Computed values

At the DFT-r2SCAN level, orthorhombic CoGe2 (cobalt digermanide) in #64 (+3% biaxial strain in the (100) plane, other dimensions held) shows a lowest optical phonon at the zone centre (negative if imaginary) of 103.8 cm⁻¹.
At the BEEF-vdW level, Ag3PS4 in I-42m (remark: doubtful) shows a hole mass (harmonic mean over directions) of 0.837 m_e.
According to r2SCAN+rVV10, Cs2NaLiSe2 in Ibam has a nearest neighbours (Li–Se) of 2.72 Å, a nearest neighbours (Na–Se) of 2.89 Å and a nearest neighbours (Cs–Se) of 3.55 Å.
According to DFT-r2SCAN, orthorhombic Zr4Ta5Os2Al (001) in #38 has a surface energy of 2.3 J/m².
According to DFT-r2SCAN, a neutral Sr vacancy (next to 6 Pd and 2 Si) in Sr3Pd3Si in P-1 (28-atom cell) has a mean outward shift of the defect site's first shell of neighbours of 0.025 Å and a largest shift of a host atom of 0.663 Å.
At the r2SCAN+rVV10 level, monoclinic Tl3ThNp2Te6 in #12 shows a sizes of spin moments (with spin-orbit coupling, Th) of 0.17 μB and a sizes of spin moments (with spin-orbit coupling, Np) of 3.80 μB.
According to PET-OMAD-S (machine-learned potential), BaCu2AlS4 in I-42m has a lowest optical phonon at the zone centre (negative if imaginary) of 55.60 cm⁻¹.
According to DFT-HSE06, SrSi2-type barium disilicide has a formation energy of -0.4 eV per atom. Experimentally, BaSi2 (Pnma) has a formation enthalpy of -140 kJ/mol (powder, Knudsen effusion vapour pressures).